Calculated properties

| Formula | Space group | System | Theory | Remark | Cell volume per atom [A^3/atom] | lab value |
|---|---|---|---|---|---|---|
| CuP₁₅ | P2₁/c | - | HSEsol | - | 21 | - |
| Ti₆Rh₇Ga₁₆ | Fm3̄m | - | r2SCAN | - | 15 | - |
| LaAu₂Si₂ | Fmmm | - | r2SCAN+SOC | - | 19 | LaAu2Si2 (I4/mmm): volume = 19.15 Å³/atom (diffraction) |
| Ir₇Cd | Immm | - | PBEsol | - | 15 | - |
| MnZn₂CoSe₄ | P4̄2m | - | MACE-MPA-0 (machine-learned potential) | doubtful: it relaxed to a cell whose proportions differ from the given one's by over 8% | 23 | - |
| CdBeS₂ | Pca2₁ | - | r2SCAN+rVV10 | - | 19 | - |
| In₂BSb₃ | P3m1 | - | HSE12 | - | 29 | - |
| AgIn₂BiS₂ | I4̄m2 | - | LDA | - | 27 | - |
| Sn₂GeSi₅ | Amm2 | - | r2SCAN | - | 24 | - |
| V₃Al | Cmcm | - | r2SCAN | - | 14 | - |
| LaPdGe | P6₃/mmc | - | r2SCAN | - | 23 | - |
| infinite-layer CaCuO₂ | - | +3% isotropic strain within the (100) plane | PBEsol | - | 12 | - |